| Crystal | Symmetry | Case | Functional | Remark | Result | experiment |
|---|---|---|---|---|---|---|
| MgHgS₂ | P4̄m2 | -2% biaxial strain in the (001) plane | PET-OMat-S (machine-learned potential) | - | directionally averaged lattice thermal conductivity κL at 300 K 2.530 W/mK; 300 K lattice thermal conductivity (LTC) transverse to the c axis 3.136 W/mK; lattice thermal conductivity κL along c at 300 K 1.319 W/mK; direction-averaged lattice contribution to the thermal conductivity at 300 K with every element isotopically pure 2.562 W/mK | - |
| ScGaN₂ | R3̄m | at 4 GPa | PET-OMat-S (machine-learned potential) | - | directionally averaged lattice thermal conductivity κL at 300 K 10.32 W/mK; 300 K lattice thermal conductivity (LTC) transverse to the c axis 10.87 W/mK; lattice thermal conductivity κL along c at 300 K 9.222 W/mK; direction-averaged lattice contribution to the thermal conductivity at 300 K with every element isotopically pure 10.37 W/mK | - |
| wurtzite ZnTe | P6₃mc | - | PET-MAD-S 1.6 (machine-learned potential) | - | directionally averaged lattice thermal conductivity κL at 300 K 24.75 W/mK; 300 K lattice thermal conductivity (LTC) transverse to the c axis 24.19 W/mK; lattice thermal conductivity κL along c at 300 K 25.88 W/mK; direction-averaged lattice contribution to the thermal conductivity at 300 K with every element isotopically pure 25.85 W/mK | ZnTe (F-43m): thermal conductivity = 18 W/(m K) (300 K); ZnTe (cubic, F-43m): thermal conductivity = 0.18 W/(cm K) (300 K) |
| MgZn₂S₃ | I4̄m2 | - | PET-OMat-S (machine-learned potential) | - | directionally averaged lattice thermal conductivity κL at 300 K 14.49 W/mK; 300 K lattice thermal conductivity (LTC) transverse to the c axis 15.73 W/mK; direction-averaged lattice contribution to the thermal conductivity at 300 K with every element isotopically pure 14.99 W/mK | - |
| half-Heusler ZrNiGe | F4̄3m | - | PET-OMat-S (machine-learned potential) | doubtful | directionally averaged lattice thermal conductivity κL at 300 K 18.62 W/mK; direction-averaged lattice contribution to the thermal conductivity at 300 K with every element isotopically pure 21.55 W/mK | - |
| rhombohedral LaAlO₃ | - | +0.5% biaxial strain in the (0001) plane | PET-OMat-S (machine-learned potential) | - | directionally averaged lattice thermal conductivity κL at 300 K 6.737 W/mK; 300 K lattice thermal conductivity (LTC) transverse to the c axis 6.094 W/mK; lattice thermal conductivity κL along c at 300 K 8.022 W/mK; direction-averaged lattice contribution to the thermal conductivity at 300 K with every element isotopically pure 6.741 W/mK | unstrained LaAlO3 (R-3c): thermal conductivity = 9 W/(m K) (295 K) |
| Al₃AsSb₂ | P3m1 | -3% uniaxial strain along [0001] | PET-OMAD-S (machine-learned potential) | - | directionally averaged lattice thermal conductivity κL at 300 K 24.68 W/mK; 300 K lattice thermal conductivity (LTC) transverse to the c axis 26.67 W/mK; lattice thermal conductivity κL along c at 300 K 20.70 W/mK; direction-averaged lattice contribution to the thermal conductivity at 300 K with every element isotopically pure 24.98 W/mK | - |
| CaZn₂P₂ | P3̄m1 | - | PET-OMAD-S (machine-learned potential) | - | directionally averaged lattice thermal conductivity κL at 300 K 5.665 W/mK; 300 K lattice thermal conductivity (LTC) transverse to the c axis 6.250 W/mK; lattice thermal conductivity κL along c at 300 K 4.495 W/mK; direction-averaged lattice contribution to the thermal conductivity at 300 K with every element isotopically pure 5.839 W/mK | thermal conductivity = 3.3 W/(m K) (295 K, experimental lattice thermal conductivity) |
| GaN | - | - | PET-MAD-S 1.6 (machine-learned potential) | - | directionally averaged lattice thermal conductivity κL at 300 K 215.2 W/mK; 300 K lattice thermal conductivity (LTC) transverse to the c axis 214.7 W/mK; lattice thermal conductivity κL along c at 300 K 216.1 W/mK; direction-averaged lattice contribution to the thermal conductivity at 300 K with every element isotopically pure 291.9 W/mK | thermal conductivity = 2.3 W/(cm K) (wurtzite), thermal conductivity = 2 W/(cm K) (single crystal, 1e+18 carriers per cm³, in the basal plane, 298 K, n-type, laser flash), thermal conductivity = 2 W/(cm K) (single crystal, 1e+18 carriers per cm³, along c, 298 K, n-type, laser flash) |
| zinc-blende ZnS | - | -1.5% biaxial strain in the (001) plane | PET-OMat-S (machine-learned potential) | - | directionally averaged lattice thermal conductivity κL at 300 K 38.10 W/mK; 300 K lattice thermal conductivity (LTC) transverse to the c axis 36.93 W/mK; lattice thermal conductivity κL along c at 300 K 40.46 W/mK; direction-averaged lattice contribution to the thermal conductivity at 300 K with every element isotopically pure 43.31 W/mK | ZnS (cubic, F-43m): thermal conductivity = 27 W/(m K) (single crystal, undoped); unstrained ZnS (zincblende, F-43m): thermal conductivity = 26 W/(m K) (300 K), thermal conductivity = 26.4 W/(m K) (273 K, mineral) |
| half-Heusler LiZnAs | F-43m | - | PET-MAD-S 1.6+D3(BJ) (machine-learned potential) | - | directionally averaged lattice thermal conductivity κL at 300 K 7.946 W/mK; direction-averaged lattice contribution to the thermal conductivity at 300 K with every element isotopically pure 8.178 W/mK | - |
| GaAlSb₂ | P4̄m2 | - | PET-OMat-S+D3(BJ) (machine-learned potential) | - | directionally averaged lattice thermal conductivity κL at 300 K 32.31 W/mK; 300 K lattice thermal conductivity (LTC) transverse to the c axis 32.92 W/mK; lattice thermal conductivity κL along c at 300 K 31.10 W/mK; direction-averaged lattice contribution to the thermal conductivity at 300 K with every element isotopically pure 32.99 W/mK | - |
| Sc₂GaN₃ | P3̄m1 | - | PET-OMat-S+D3(BJ) (machine-learned potential) | - | directionally averaged lattice thermal conductivity κL at 300 K 11.01 W/mK; 300 K lattice thermal conductivity (LTC) transverse to the c axis 12.07 W/mK; lattice thermal conductivity κL along c at 300 K 8.887 W/mK; direction-averaged lattice contribution to the thermal conductivity at 300 K with every element isotopically pure 11.08 W/mK | - |
| CdS | P6₃mc | - | PET-OMat-S+D3(BJ) (machine-learned potential) | - | directionally averaged lattice thermal conductivity κL at 300 K 9.868 W/mK; 300 K lattice thermal conductivity (LTC) transverse to the c axis 10.02 W/mK; lattice thermal conductivity κL along c at 300 K 9.566 W/mK; direction-averaged lattice contribution to the thermal conductivity at 300 K with every element isotopically pure 10.35 W/mK | CdS (greenockite, P63mc): thermal conductivity = 14 W/(m K) (in the basal plane); CdS (phase not stated): thermal conductivity = 20 W/(m K) (along c, 300 K, impurities at least 1e16 cm-3); CdS (wurtzite, P63mc): thermal conductivity = 0.16 W/(cm K), or 16 W/(m K) (298 K) |
| antifluorite Li2Te | Fm-3m | -1.2% uniaxial strain along [111] | PET-OMAD-S+D3(BJ) (machine-learned potential) | - | directionally averaged lattice thermal conductivity κL at 300 K 10.05 W/mK; 300 K lattice thermal conductivity (LTC) transverse to the c axis 10.13 W/mK; lattice thermal conductivity κL along c at 300 K 9.905 W/mK; direction-averaged lattice contribution to the thermal conductivity at 300 K with every element isotopically pure 10.84 W/mK | - |
| GaAs | - | +2.25% shear strain between [110] and [001] | PET-MAD-S 1.6 (machine-learned potential) | - | directionally averaged lattice thermal conductivity κL at 300 K 37.46 W/mK; direction-averaged lattice contribution to the thermal conductivity at 300 K with every element isotopically pure 38.32 W/mK | unstrained GaAs (F-43m): thermal conductivity = 0.46 W/(cm K), or 46 W/(m K) (high resistivity) |
| CdHgS2 | P3m1 | at 2 GPa | PET-OMAD-S (machine-learned potential) | - | directionally averaged lattice thermal conductivity κL at 300 K 1.443 W/mK; 300 K lattice thermal conductivity (LTC) transverse to the c axis 1.590 W/mK; lattice thermal conductivity κL along c at 300 K 1.150 W/mK; direction-averaged lattice contribution to the thermal conductivity at 300 K with every element isotopically pure 1.458 W/mK | - |
| Hf₂N₂S | P3̄m1 | at 12 GPa | GGA-PBEsol | doubtful | directionally averaged lattice thermal conductivity κL at 300 K 21.97 W/mK; 300 K lattice thermal conductivity (LTC) transverse to the c axis 24.60 W/mK; direction-averaged lattice contribution to the thermal conductivity at 300 K with every element isotopically pure 22.33 W/mK | - |
| Be₂SeS | P4̄m2 | - | GGA-PBEsol | - | directionally averaged lattice thermal conductivity κL at 300 K 85.16 W/mK; 300 K lattice thermal conductivity (LTC) transverse to the c axis 93.88 W/mK; lattice thermal conductivity κL along c at 300 K 67.71 W/mK; direction-averaged lattice contribution to the thermal conductivity at 300 K with every element isotopically pure 117.8 W/mK | - |
| KZnAs | P-6m2 | - | PET-MAD-S 1.6 (machine-learned potential) | - | directionally averaged lattice thermal conductivity κL at 300 K 4.905 W/mK; 300 K lattice thermal conductivity (LTC) transverse to the c axis 6.492 W/mK; lattice thermal conductivity κL along c at 300 K 1.732 W/mK; direction-averaged lattice contribution to the thermal conductivity at 300 K with every element isotopically pure 5.009 W/mK | - |
| Sr₂PI | R3̄m | - | PET-OMat-S+D3(BJ) (machine-learned potential) | - | directionally averaged lattice thermal conductivity κL at 300 K 2.414 W/mK; 300 K lattice thermal conductivity (LTC) transverse to the c axis 2.731 W/mK; lattice thermal conductivity κL along c at 300 K 1.782 W/mK; direction-averaged lattice contribution to the thermal conductivity at 300 K with every element isotopically pure 2.419 W/mK | - |
| löllingite (FeAs₂) | - | -1.5% uniaxial strain along [100] | PET-MAD-S 1.6 (machine-learned potential) | - | directionally averaged lattice thermal conductivity κL at 300 K 39.46 W/mK; direction-averaged lattice contribution to the thermal conductivity at 300 K with every element isotopically pure 39.79 W/mK | - |
| Al₂AsSb | P4̄m2 | - | PET-OMat-S (machine-learned potential) | doubtful | directionally averaged lattice thermal conductivity κL at 300 K 36.38 W/mK; 300 K lattice thermal conductivity (LTC) transverse to the c axis 38.29 W/mK; lattice thermal conductivity κL along c at 300 K 32.55 W/mK; direction-averaged lattice contribution to the thermal conductivity at 300 K with every element isotopically pure 36.99 W/mK | - |
| w-BN | P63mc | - | PET-MAD-S 1.6 (machine-learned potential) | - | directionally averaged lattice thermal conductivity κL at 300 K 661.2 W/mK; 300 K lattice thermal conductivity (LTC) transverse to the c axis 678.8 W/mK; lattice thermal conductivity κL along c at 300 K 625.9 W/mK; direction-averaged lattice contribution to the thermal conductivity at 300 K with every element isotopically pure 1180 W/mK | BN (P63/mmc): thermal conductivity = 420 W/(m K) (in the basal plane, 295 K, time-domain thermoreflectance), thermal conductivity = 4.8 W/(m K) (along c, 295 K, time-domain thermoreflectance); BN (phase not stated): thermal conductivity = 60 W/(m K) (ceramic, 298 to 373 K) |